DFT results

[r2SCAN meta-GGA] LaSbTe (P4/nmm, No. 129): ΔE_f = -1.48 eV/atom
[GGA-PBEsol] villiaumite (NaF), -1% uniaxial deformation along [110]: D_calc = 2.819 g cm⁻³, average nearest-neighbour interatomic distance = 2.309 Å, min. F–1NN distance = 2.309 Å, maximum distance from F to its first-shell neighbors = 2.319 Å, mean lateral strain ε_lat = 0.258 % [lab value: unstrained NaF (villiaumite, Fm-3m): density = 2.78 g/cm³]
[DFT-LDA] B3 AlAs, at 6 GPa: hole conductivity effective mass (directional harmonic mean) = 0.252 m_0
[r²SCAN+rVV10] Ta4NiP (P4/nbm, No. 125), without spin polarization: volume = 15.3 Å3/atom
[r2SCAN meta-GGA] ScNiSn (F-43m, No. 216): 300 K resistivity of 8-nm-wide square nanowires calculated with the r²SCAN functional = 53.7 μΩ cm
[r2SCAN meta-GGA] Sr2Bi2O3Se2 (C2, No. 5): volume = 22.4 Å3/atom
[r²SCAN+rVV10] Cs2PdI3Cl3 (R3m, No. 160): D_calc = 4.53 g cm⁻³, decomposition energy (negative if stable) = 45 meV atom⁻¹, E_coh per atom = 2.80 eV/atom
[r2SCAN meta-GGA] NaVO2F2 (P21, No. 4): ε_s = 12.0
[GGA-PBEsol] MoVC2 (R3m, No. 160) (remark: without LO-TO splitting): highest Γ-point phonon frequency = 648 1/cm
[r²SCAN, of the electrons alone] LiMgVO4 (Imma, No. 74): refractive index n = 1.893, refractive index anisotropy (Δn) = 0.044
[r2SCAN meta-GGA] AgInSn2S6 (C2/m, No. 12): D_calc = 4.65 g cm⁻³, decomposition energy (negative if stable) = 21 meV atom⁻¹, E_coh per atom = 3.47 eV/atom
[r2SCAN meta-GGA] Rb2HgTe2 (Ibam, No. 72): ion-clamped dielectric constant = 4.93, min ω_opt(Γ) = 37 1/cm, highest phonon frequency at Γ with the non-analytical term correction = 130 1/cm
[the Hubbard-I limit (on PBEsol, with multiplets scaled to measurement)] YbAl2O4Cl (P4/mmm): valence-band-to-4f charge-transfer energy = 3.5 eV, lanthanide valence in the Hubbard-I approximation = 3
[r2SCAN meta-GGA] LiSrPtSb (F-43m, No. 216), (110)-oriented surface: work function Φ = 2.15 eV
[r²SCAN, from the Fermi surface] LiNbPd6 (P4/mmm, No. 123): ⟨ω_p⟩ = 3.91 eV
[r2SCAN meta-GGA] Sr2RhC2 (P-3m1, No. 164): D_calc = 4.79 g cm⁻³, E_coh per atom = 5.14 eV/atom, DOS(E_F) = 0.55 per eV per atom